Calculated properties

| formula | symmetry | system | theory | remark | result | measured |
|---|---|---|---|---|---|---|
| YNiPdGe2 | I-4m2 | - | DFT (r2SCAN) | - | resistivity times mean free path along worst axis 13.7 ×10⁻¹⁶ Ω m² | - |
| Y3Au3Bi4 | I-43d | - | r²SCAN+rVV10 | - | mean Bader charge (Y) 1.76 e; mean Bader charge (Au) -1.24 e; mean Bader charge (Bi) -0.39 e | - |
| ZrNbTe4 (zirconium niobium telluride) | C2/m, no. 12 | sheet, 1 monolayer | rev-vdW-DF2 | - | work function 4.68 eV | - |
| As2GeMg | I-42d, no. 122 | electrons | HSE06 + SOC | - | highest power factor over relaxation time (with a coefficient of at least 100 microvolt per K, 300 K) 1.3 ×10¹⁰ W/(m K² s) | - |
| V-Au-Al compound V12AuAl3 | Pmmm, no. 47 | - | DFT (r2SCAN) | - | mean Bader basin volume (V) 13.1 Å³; mean Bader basin volume (Au) 22.5 Å³; mean Bader basin volume (Al) 15.1 Å³ | - |
| ordered BaMg2.5Zn2.5 | Pmmm, no. 47 | - | DFT (r2SCAN) | - | resistivity rise at 300 K 0.35 % per K; resistivity at 77 K 5.1 μΩ cm; resistivity of 8nm wire along best of three axes at 300 K 23 μΩ cm; current weighted mean free path at 300 K 6.1 nm; Drude lifetime at 300 K 8.8 fs; electronic thermal conductivity by Wiedemann Franz at 300 K 27 W/(m K) | - |
| rhombohedral As2Te3 | - | holes | r²SCAN + SOC | The undoped crystal's own electrons and holes change the coefficient by 10 μV/K or more up to 10¹⁸ per cm³ at 300 K, up to 10¹⁹ at 600 K and up to 10²⁰ at 900 K, and the second set's often at heavier doping and lower temperature too. Those values, of which some even have their sign reversed, hang on the gap, and on giving electrons and holes the same relaxation time. r2SCAN usually makes a gap too narrow. HSE06 gives these bands a gap of 0.38 eV | Seebeck coefficient at 600 K (doping 1e+18 per cm³) -29 μV/K; Seebeck coefficient at 600 K (doping 1e+19 per cm³) 191 μV/K; Seebeck coefficient at 600 K (doping 1e+20 per cm³) 199 μV/K; Seebeck coefficient at 600 K (doping 1e+21 per cm³) 90 μV/K | - |
| HfVPd10 | C2/m | - | PET-OMat-S (machine-learned potential) | - | formation energy -0.43 eV per atom | - |
| ordered Ba0.2Sr0.8Te | I4/mmm, no. 139 | at T = 600 K | r²SCAN+rVV10 | - | lattice thermal conductivity within one 100 nm grain (a) 2.9 W/(m K); lattice thermal conductivity within one 100 nm grain (b) 2.9 W/(m K); lattice thermal conductivity within one 100 nm grain (c) 1.7 W/(m K) | - |
| LaSi on AlSb(110) | - | - | DFT (r2SCAN) | - | interface energy -0.130 J/m² | - |
| La3Co2Ga3O12 (lanthanum cobalt gallium oxide) | Ia-3d, no. 230 | - | hybrid DFT (HSE06) | - | calculated band gap 3.95 eV | - |
| Sr-Au-Ga compound Sr2Au2Ga3 | C2/m, no. 12 | - | DFT (r2SCAN) | - | states at the Fermi level 0.32 per eV per atom | - |
| α-CF4 | C2/c | at 1 GPa | r²SCAN+D4 | - | mean electron effective mass 0.66 electron masses | - |
| RbIn2UBr8 | P2/m | - | r²SCAN+rVV10 | - | states at the Fermi level 0.35 per eV per atom | - |
| FO3V2 | Cmcm, no. 63 | - | hybrid DFT (HSE06) | - | calculated least direct gap 2.05 eV | - |
| CsPmSnS3 (cesium promethium tin sulfide) | P21/m, no. 11 | - | r²SCAN+rVV10 | - | electrons per atom (filled shells, Cs 5p) 6.0; band centre from the valence band top (filled shells, Cs 5p) -8.69 eV; electrons per atom (filled shells, Pm 5d) 1.8; electrons per atom (filled shells, Sn 5s) 1.6; band centre from the valence band top (filled shells, Sn 5s) -6.05 eV; electrons per atom (filled shells, Sn 5p) 2.0 | - |
| xenotime YPO4 | I41/amd | - | DFT (r2SCAN) | - | density 4.253 g/cm³; mean distance to the nearest neighbour 1.670 Å; lattice constant a 6.904 Å; lattice constant c 6.026 Å; mean distance from the Y site to its 8 nearest neighbours 2.346 Å | density 4.307 g/cm³ (xenotime (zircon type), 299 K, X-ray density, X-ray diffraction), a = 6.895, c = 6.028 Å (diffraction) |
| K2MgH4(001) on hexagonal CdS(10-10) | - | - | r²SCAN+rVV10 with HSE06 band edges | - | valence offset (film less substrate) -0.674 eV; conduction offset (film less substrate) 1.74 eV | - |
| Ti-V-Rh-Pt compound TiV3Rh2Pt2 | Fmmm, no. 69 | - | r²SCAN+SOC | - | density of states within about 0.4 eV of the Fermi level 0.951 states/eV per atom | - |
| Ag-Al compound Ag8Al | I4/mmm, no. 139 | -3% isotropic strain within the (110) plane | SevenNet-l3i5 (machine-learned potential) | - | volume 17.4 Å³ per atom | - |
| Ti2Ni2GaSb (titanium nickel gallium antimonide) | I-42d, no. 122 | (001)-oriented surface, a half-occupied layer of Ni termination above Ti, from the bulk band edges | hybrid DFT (HSE06) | - | surface electron affinity 3.82 eV | - |
| ScAl(BO3)2 | R-3 | - | DD-RSH-CAM | - | calculated excess of the least direct gap over the band gap by DD-RSH-CAM 0.37 eV | - |
| CuTiF6 | C2/c | - | DFT (r2SCAN) | - | energy above hull 10 meV/atom; cohesive energy 4.70 eV/atom; density 3.86 g/cm³ | - |
| Na3Sc3ZrSe8 (sodium scandium zirconium selenide) | R-3m, no. 166 | - | DFT (r2SCAN) | - | formation energy -1.79 eV per atom | - |